Simulation summary

1. TbNi2Ge2 [I4/mmm]: DFT (PBEsol) volume per atom 16 A^3/atom
2. HgF [I4/mmm, tetragonal], 1 GPa: rev-vdW-DF2 volume per atom 18 A^3/atom [lab value: HgF (I4/mmm) at ambient pressure: volume = 18.25 Å³/atom (diffraction)]
3. TlNpO2(CO3) [P63/mmc, hexagonal]: r2SCAN meta-GGA volume per atom 15 A^3/atom
4. ordered Ga0.2Al0.8N [I4/m, tetragonal]: PET-OMAD-S (machine-learned potential) volume per atom 9 A^3/atom
5. NH4Y(C2O4)(SO4)·H2O [P21/c, monoclinic]: r2SCAN+rVV10 volume per atom 9 A^3/atom
6. HfPtS4 [P-3m1, trigonal], -1% isotropic strain within the (0001) plane: r2SCAN+D3(BJ) volume per atom 20 A^3/atom
7. Ba2BiRhO6 [Fm-3m, cubic]: r2SCAN meta-GGA volume per atom 15 A^3/atom
8. K3LaSb2O6 [P-3m1, trigonal]: r2SCAN meta-GGA volume per atom 20 A^3/atom
9. chalcopyrite CuBSe2, -0.5% isotropic strain within the (100) plane: r2SCAN meta-GGA volume per atom 17 A^3/atom
10. ordered Cs0.6Li0.4I [Imm2, orthorhombic]: DFT (PBEsol) volume per atom 40 A^3/atom
11. C2H4N8O2Zn [C2/c, monoclinic]: r2SCAN+rVV10 volume per atom 10 A^3/atom [lab value: volume = 10.14 Å³/atom (153 K, diffraction)]
12. Be2VN3 [Cmc21, orthorhombic]: r2SCAN meta-GGA volume per atom 9 A^3/atom
13. HfZr2MoN4 [Pmmm]: SevenNet-l3i5 (machine-learned potential) volume per atom 12 A^3/atom
14. CdAl4P4Te [R3m, rhombohedral]: DFT (PBEsol) volume per atom 23 A^3/atom
15. ScAg5Zn6 [Immm]: r2SCAN meta-GGA volume per atom 16 A^3/atom
16. CaIr2SiGe [I4mm, tetragonal], +2% isotropic strain within the (100) plane: HSE06 hybrid DFT volume per atom 18 A^3/atom
17. BaSrMgAs2 [Cmc21, orthorhombic]: r2SCAN+rVV10 volume per atom 30 A^3/atom
18. BaMgAuGe2 [F222, orthorhombic]: r2SCAN meta-GGA volume per atom 23 A^3/atom
19. C14H14I6Sn [Cc, monoclinic], 3 GPa: HSE06 hybrid DFT volume per atom 14 A^3/atom [lab value: C14H14I6Sn (Cc) at ambient pressure: volume = 16.88 Å³/atom (300 K, diffraction)]
20. ordered Mg3In0.5Al0.5 [P4/mmm, tetragonal]: mBEEF volume per atom 21 A^3/atom
21. ordered Rb0.5K0.5BrF [Cmcm, orthorhombic]: HSE06 hybrid DFT volume per atom 26 A^3/atom
22. BaCuCrTe3 [P21/m, monoclinic]: DFT (PBEsol) volume per atom 27 A^3/atom
23. LiTl2BiBr6 [P21/c, monoclinic]: r2SCAN+rVV10 volume per atom 31 A^3/atom
24. YCuP2 [I-4m2, tetragonal]: SevenNet-0 (machine-learned potential) volume per atom 18 A^3/atom [lab value: YCuP2 (Cmme): volume = 17.13 Å³/atom (diffraction)]